Calculated properties

SnLa3Sb2 (No. 71) / r2SCAN+rVV10 / volume 34.9 Å³/atom
PtIn2 (Fm-3m) / LDA / volume 21.1 Å³/atom [experimental value: volume 21.48 Å³/atom (diffraction)]
MgCN2 (magnesium cyanamide) (No. 166) / PBEsol / volume 10.9 Å³/atom
CuHgSeBr (Pmma) / r2SCAN+rVV10 / volume 25.4 Å³/atom [experimental value: volume 25.45 Å³/atom (diffraction)]
PdIr2Rh (No. 166) / r²SCAN / volume 14.2 Å³/atom
ordered InP0.25Sb0.75 (No. 160), (0001)-plane biaxial strain: -3% / PBEsol / volume 30.9 Å³/atom
BaAgCdGaPo4 (I-4) / HSE06+D3 / volume 32.9 Å³/atom
CH3Cl3Sn (No. 62), under 3 GPa pressure / r2SCAN+D3(BJ) / volume 16.0 Å³/atom [experimental value: CH3Cl3Sn (Pnma) at ambient pressure: volume 20.38 Å³/atom (293 K, diffraction)]